DFT results

lithium magnesium plutonium oxide (Li₂Mg₃PuO₆) (space group C2/m, #12) by r2SCAN shifted to the HSE06 gap => refractive index at long wavelengths 1.82, electronic permittivity 3.30, refractive index at 589 nm 1.84, birefringence at long wavelengths 0.072, birefringence at 589 nm 0.080, Abbe number 45
Mg2B24C (space group P-4n2), C vacancy by r2SCAN with HSE06 band edges (remark: further charges may be stable) => unpaired electrons (charge +2) 0.00, unpaired electrons (charge -1) 1, unpaired electrons (charge -3) 1
ordered CdSe₀.₅S₀.₅ (space group P-4m2, #115), sulfur vacancy (V_S) by r2SCAN+rVV10 with HSE06 band edges => transition level above valence band (+2/0) 1.06 eV, transition level below conduction band (+2/0) 0.70 eV
RbKGeI₄ (space group I4mm, #107) by r2SCAN + spin-orbit coupling => valence spin splitting 0.00 meV, valence spin splitting coefficient α 0.17 eV Å, conduction spin splitting 0.00 meV, conduction spin splitting coefficient α 0.10 eV Å
CsCl-type BaS, under 3 GPa pressure by PBEsol+D3(BJ) (remark: doubtful) => hole mass (harmonic mean over directions) 0.356 m_e
baddeleyite-type NbON by r2SCAN + spin-orbit coupling => valence spin splitting 0.00 meV, valence spin splitting coefficient α 0.00 eV Å, conduction spin splitting 0.00 meV, conduction spin splitting coefficient α 0.00 eV Å
C₂H₅NO₂ (space group P2₁, #4), under 4 GPa pressure by r2SCAN+rVV10 => volume 6.6 Å³ per atom [measured: C2H5NO2 (P21) at ambient pressure: volume = 7.91 Å³/atom (294 K, diffraction)]
strontium magnesium arsenide (SrMg₂As₂) (space group P-3m1, #164), dysprosium atom occupying a strontium lattice site (Dy_Sr), growth conditions most conducive to defect formation by r2SCAN+rVV10 with HSE06 band edges (remark: further charges may be stable) => formation energy with Fermi level in mid gap 0.07 eV
cesium strontium tin bromide (Cs₄SrSn₃Br₁₂) (space group Im-3m, #229) by r2SCAN+rVV10 => volume 39.5 Å³ per atom
Ni6Cu3Sn2Sb (space group P-3m1) by DFT-PBEsol => formation energy -0.15 eV per atom
Ca-Au-Ga compound Ca₄AuGa (space group C2/c, #15) by DFT-r2SCAN => interband ε2 (0.5 eV) 55, interband ε2 (0.75 eV) 51, interband ε2 (1 eV) 34, interband ε2 (1.25 eV) 21, interband ε2 (1.5 eV) 14, interband ε2 (2 eV) 7.8
rubidium chromium silver hydride (Rb₂CrAgH₆) (space group P-3m1, #164) by DFT-r2SCAN => formation energy -0.15 eV per atom
calcium phosphide (Ca₈P₅) (space group Amm2, #38) by r2SCAN+rVV10 => mean Bader charge (Ca) 1.36 e, mean Bader charge (P) -2.18 e
W-Mn-Ni compound WMn₂Ni₉ (space group P4/mmm, #123) by DFT-r2SCAN (remark: metallic, and in good metals electrons carry most of the heat) => bulk over shear modulus 1.96, longitudinal sound speed 5.91 km/s, transverse sound speed 3.25 km/s, mean sound speed 3.63 km/s, Debye temperature 480 K, minimum lattice thermal conductivity 1.4 W/(m K)
Zr-Ni-Al compound ZrNi₆Al (space group P4/mmm, #123), -3% (110) biaxial strain by DFT-PBEsol => volume 11.4 Å³ per atom
trigonal Te (10-10) on a tetragonal BiOF (001) substrate by r2SCAN+rVV10 => work of separation 0.29 J/m², shortest distance across 2.89 Å, interface dipole -0.11 eV